DFT results

Within r2SCAN, LaGdO3 (Pnma) is found to have an incompressibility of 138 GPa. Within r2SCAN, Al4RhMg2Ge2 (I4/mmm) is found to have an EFG tensor eigenvalue V_zz for Mg of -0.55 ×10²¹ V/m², a η_Q(Mg) of 0.00, an absolute value of the nuclear quadrupole coupling constant of magnesium of 2.67 MHz, a max. NQR freq. (Mg) of 0.800 MHz, an EFG tensor eigenvalue V_zz for Rh of -3.14 ×10²¹ V/m² and a η_Q(Rh) of 0.00. A-site-ordered perovskite Al4Mn3YO12 was studied in r2SCAN+U, where its centroid of the Y-projected phonon DOS equals 158 cm⁻¹, its centroid of the Mn-projected phonon DOS equals 271 cm⁻¹, its centroid of the Al-projected phonon DOS equals 429 cm⁻¹ and its centroid of the O-projected phonon DOS equals 495 cm⁻¹. Within r2SCAN, ZrBaF6 (Cmme) is found to have a percent a-axis strain at 1% volumetric strain of 0.33, a percent change in lattice parameter b per 1% change in volume of -0.29 and a linear strain along c (%) per 1% increase in volume of 0.96. HfCa2Se4 (Pbam) was studied in r2SCAN+rVV10, where its electron density-of-states effective mass equals 0.99 mₑ, its N_C (300 K) equals 2.5e+19 cm^-3, its splitting between the lowest and second-lowest conduction bands equals 0.00 eV, its hole effective mass m_h* equals 0.77 mₑ, its valence band DOS mass equals 0.77 mₑ and its effective density of states at the valence band edge at room temperature equals 1.7e+19 cm^-3. Within HSE06, NpCl3 (P63/m) is found to have a computed electronic band gap of 3.13 eV. Ga3CuZr2 (Cm) was studied in r2SCAN, where its ε_2 at 0.5 eV excluding the intraband (Drude) term equals 49, its ε_2 at 0.75 eV excluding the intraband (Drude) term equals 36, its ε_2 at 1 eV excluding the intraband (Drude) term equals 31, its ε_2 at 1.25 eV excluding the intraband (Drude) term equals 22, its ε_2 at 1.5 eV excluding the intraband (Drude) term equals 20 and its ε_2 at 2 eV excluding the intraband (Drude) term equals 18. PdIrRhNi (P4mm) was studied in r2SCAN, where its Néel transition temperature equals 141 K, its magnetic transition temperature (MFA) equals 175 K and its magnon energy bandwidth equals 207 meV. Within r2SCAN, Al3N2P (Imm2) (biaxially strained by -1.6% in the (001) plane) is found to have a lowest Γ-point phonon frequency excluding acoustic modes (imaginary reported as negative) of 190.8 cm⁻¹. wolframite-type GaTaO4 (P2/c) (+0.5% uniaxial strain along [100]) was studied in HSE06+BSE, where its index of refraction at 589 nm (excitons included) equals 2.264. InAu8Sb2 (P-1) was studied in r2SCAN, where its density of states at the Fermi energy including spin-orbit interaction equals 0.32 per eV per atom. BaAu2GeSe2S2 (C2) was studied in r2SCAN+rVV10, where its atomic volume equals 26.1 Å³ per atom. Within r2SCAN, Sn4NaAs3 (R-3m) is found to have a computed electronic band gap of 0.00 eV. AgMgRbTe2 (I-4m2) was studied in r2SCAN (remark: without LO-TO splitting), where its top zone-centre optical mode equals 251 cm⁻¹. SnRuY2Si (C2/m) was studied in r2SCAN, where its number of 5p electrons per tin atom in filled states equals 3.0, its mean energy of the filled tin 5p states measured from the Fermi level equals -2.41 eV, its number of 3p electrons per silicon atom in filled states equals 2.8 and its mean energy of the filled silicon 3p states measured from the Fermi level equals -3.25 eV. In2V2O7 (C2/m) was studied in r2SCANh, where its atomic volume equals 13.2 Å³ per atom. Within r2SCAN, Cs3RbOs2O8 (P-3m1) is found to have a formation enthalpy of -1.52 eV/atom. Within PBEsol, HgCaGe (P63/mmc) is found to have a DOS within ~0.2 eV of E_F of 0.157 states/eV per atom. Th4AmO10 (I4/mmm) was studied in r2SCAN, where its magnetic polarization J equals 0.27 T and its spin polarization at the Fermi level equals 100 %. Sn2O3 (R-3) was studied in r2SCAN+rVV10, where its energy cost of exfoliation per unit area (ΔE_exf) equals 15.3 meV/Å². The (100) surface of beta-Cr2CaO4 was studied in r2SCAN, where its γ_surf equals 1.74 J m-2. When WMgBa2O6 (Fm-3m) is measured, the bulk modulus is 137 GPa (powder, high-pressure equation of state). Within PBEsol, double perovskite WMgBa2O6 (Fm-3m) is found to have an incompressibility of 135 GPa. Within r2SCAN, PdScGe (Pnma) is found to have a L* value of 74, a colour parameter a* of 1, a yellowness (b*) of 1 and a colour coordinate C* (CIELAB) of 1. K2LiCeCl6 (P21/c) was studied in r2SCAN+U, where its local magnetic moment on Ce equals 0.99 Bohr magnetons. Cu4K4Se3S (Imm2) was studied in HSE06, where its computed electronic band gap equals 1.30 eV. Within PBEsol0, SnCd2GeAs4 (I-4) is found to have an atomic volume of 25.9 Å³ per atom. Within SevenNet-0+D3(BJ) (machine-learned potential), Ba5Bi4 (Cmce) is found to have an atomic volume of 42.7 Å³ per atom. Within r2SCAN, Nb3Ru4Al (P4/mmm) is found to have an optical absorption per unit volume of a small spherical particle in water between 400 and 700 nm of 7.5 μm²/μm³ and an optical absorption per unit volume of a small spherical particle in water between 700 and 1350 nm of 4.1 μm²/μm³. In experiments on Au2Tm (I4/mmm), the volume is 19.69 Å³/atom (diffraction). Au2Tm (I4/mmm) was studied in r2SCAN, where its atomic volume equals 20.0 Å³ per atom. Within r2SCAN, Cr5B2As (I4/mcm) is found to have a chromium 3d density of states at the Fermi energy per eV per chromium atom of 0.84, a boron 2p density of states at the Fermi energy per eV per boron atom of 0.054, an arsenic 4s density of states at the Fermi energy per eV per arsenic atom of 0.032 and an arsenic 4p density of states at the Fermi energy per eV per arsenic atom of 0.16. ZrICl2 (Cmcm) was studied in r2SCAN+rVV10, where its E_above_hull equals 19 meV atom⁻¹, its cohesive energy per atom equals 4.28 eV/atom and its D_calc equals 3.81 g cm⁻³. Within PET-OMAD-S (machine-learned potential), Cd2Na2SSe2 (C2/m) is found to have an isotropic shear modulus μ (Hill approximation) of 10.63 GPa, a polycrystalline Young's modulus (Hill) of 27.82 GPa, a ν_H of 0.309, a longitudinal wave velocity of the polycrystalline aggregate of 3.038 km/s, a transverse wave speed c_T in a polycrystalline solid of 1.598 km/s and a Debye temperature from elastic constants of 179.0 K.